Computed values

formula	symmetry	case	observed	method	remark	result
manganese disilicide	#63	-	MnSi2 (phase not stated): density 5.24 g/cm³ (286 K)	r²SCAN	-	volumetric mass density 5.20 g/cm^3; crystal binding energy relative to isolated atoms 4.18 eV/atom; DOS at the Fermi level 0.336 per eV per atom
Cr2Tl	I4/mmm	-	-	HSE	-	lowest optical phonon frequency at Γ (imaginary shown as negative) 128.9 cm-1
NaAg2BiCl6	#146	-	-	TM	-	CBM effective mass 0.96 mₑ
A7 antimony	-	-	volume 30.20 Å³/atom (diffraction)	MACE-MPA-0 (machine-learned potential)	-	cell volume per atom 32 A^3/atom
Cr5Mn	C2/m	-	-	r²SCAN	-	largest on-site spin moment (sphere-integrated) 3.49 μB
FrPbBi	#44	-	-	r2SCAN+rVV10	-	CBM effective mass 0.27 mₑ
Y2RhGa8	P4/mmm	-	-	r²SCAN	-	B0 86 GPa
NbCrP	P-62m	-	-	r²SCAN	-	elastic modulus c11 345 GPa; elastic modulus c12 108 GPa; elastic modulus c13 136 GPa; elastic modulus c33 287 GPa; elastic modulus c44 150 GPa
CuGa3As2Te2	#115	-	-	r2SCAN+rVV10 and r2SCAN	-	orientationally averaged clamped-ion permittivity 12.24
CsBa2Cr2F11	#139	(101) facet, terminated by half a layer of Cs over 2 F, from the bulk band edges	-	HSE	-	E_vac − E_CBM 1.0 eV
CaPaMo2O8	#82	-	-	r2SCAN+U	-	total spin magnetic moment with spin-orbit coupling 2.99 μB per formula unit
Si2CSn	Fmm2	-	-	GGA-PBEsol	-	lowest optical phonon frequency at Γ (imaginary shown as negative) 133.6 cm-1
Ca3PuN4	#13	-	-	r²SCAN	-	convex hull distance ΔE_hull 6 meV/atom; crystal binding energy relative to isolated atoms 4.84 eV/atom; volumetric mass density 5.98 g/cm^3; formation energy with SOC -1.315 eV/atom
Mg2Cd4Se2S3Te	#8	+5.4% shear strain between [100] and [010]	-	SevenNet-l3i5+D3(BJ) (machine-learned potential)	-	E(ε) − E(0) 3.815 meV/atom; tangential stress 0.831 GPa
perovskite lanthanum scandate	-	-	-	r²SCAN	-	modulus of the scandium nuclear quadrupole coupling e²Qq/h 3.66 MHz; highest ν_NQR(Sc) 0.721 MHz
YScMgGa	#216	-	-	r²SCAN	-	4d-projected electron count per Y site in the occupied bands 2.5; mean energy of the filled yttrium 4d states measured from the Fermi level -1.74 eV; 3d-projected electron count per Sc site in the occupied bands 1.9; mean energy of the filled scandium 3d states measured from the Fermi level -1.25 eV; 4s-projected electron count per Ga site in the occupied bands 1.3; mean energy of the filled gallium 4s states measured from the Fermi level -6.48 eV
tetragonal zirconia-type HfO2(101) with a Bi(0001) overlayer	-	-	-	r2SCAN+rVV10	this method failed a lab check: a work of adhesion's change between two substrates	separation work 0.340 J m⁻²; metal–substrate work of adhesion Wa (not exceeding 2σ_metal) 0.345 J m⁻²; angle of contact 83.8 degrees
P4/nmm ThOSe(001) on F-43m InP(110)	-	-	-	r2SCAN+rVV10	-	ideal work of separation (W_sep) 0.630 J m⁻²; shortest nearest-neighbor distance across the interface 2.73 Å; interface dipole potential step ΔV 0.0906 eV
CsCeCoS3	#63	-	-	r2SCAN+rVV10	-	spin polarization of the current -100 %
Mg3RuPd2Sn3	#189	(10-10) facet, terminated by Mg over Pd	-	r²SCAN	-	vacuum work function 4.3 eV
BaSb	#187	-	-	r2SCAN+rVV10 and r2SCAN	signs depend on the cell's orientation	e22 -0.08 C/m2
alumina	#12	-	-	r²SCAN	-	dimensionless Fröhlich coupling strength for electrons 1.99; polaron binding energy E_pol (electron) 181 meV; electron-polaron mass m_pol 0.63 mₑ; hole Fröhlich coupling constant 5.04; hole polaron binding energy 483 meV; effective longitudinal optical phonon frequency 88 meV
PdAg4Au7	P-1	-	-	r²SCAN	-	closest Ag–Au contact distance 2.87 Å; Au–Au nearest-neighbor distance 2.87 Å; closest Pd–Au contact distance 2.87 Å
Rb2MnCl6	#225	-	-	r2SCAN+U+rVV10	-	phonon free energy at 50 K 28 meV/atom; phonon free energy at 100 K 23 meV/atom; phonon free energy at 200 K 0.0 meV/atom; phonon free energy at 298 K -34 meV/atom; phonon free energy at 600 K -181 meV/atom; phonon free energy at 1000 K -435 meV/atom
Sn5TeS4	Cmc21	-	-	HSEsol	-	formation enthalpy -0.4 eV/atom
ordered MnHgSe0.5Te1.5	#156	-	-	PBEsol+SOC	not the ground state	net spin moment 1.2 μB per atom
Rb2Pd4U6Se17	#128	-	-	r2SCAN+rVV10	-	convex hull distance ΔE_hull 0.0 meV/atom; crystal binding energy relative to isolated atoms 4.76 eV/atom; volumetric mass density 7.32 g/cm^3; formation energy with SOC -1.266 eV/atom
marcasite-type ruthenium diphosphide	-	-	volume 14.42 Å³/atom (diffraction)	HSE	-	cell volume per atom 14 A^3/atom
BaMn2Sn2	I4/mmm	-	-	r²SCAN	-	cell volume per atom 27 A^3/atom
CsGaBr4	Pnma	-	-	r2SCAN+rVV10	-	convex hull distance ΔE_hull 10 meV/atom; crystal binding energy relative to isolated atoms 3.03 eV/atom; volumetric mass density 3.94 g/cm^3
Y3NiSn2	#62	-	-	r²SCAN	-	shear modulus of elasticity 37 GPa; E-modulus 95 GPa
Sr3Mg7Ga4	C2/m	-	-	r²SCAN	-	unscreened plasma energy of the conduction electrons 3.33 eV; minimum principal-axis bare plasma energy ħω_p,min 3.05 eV; lowest plasmon energy ħω_pl 11.32 eV; Q_LSP (−ε′/ε″) at 633 nm 0.40; opaque-surface solar absorptance α_sol 36 %; luminous transmittance of a 10 nm thick film 26 %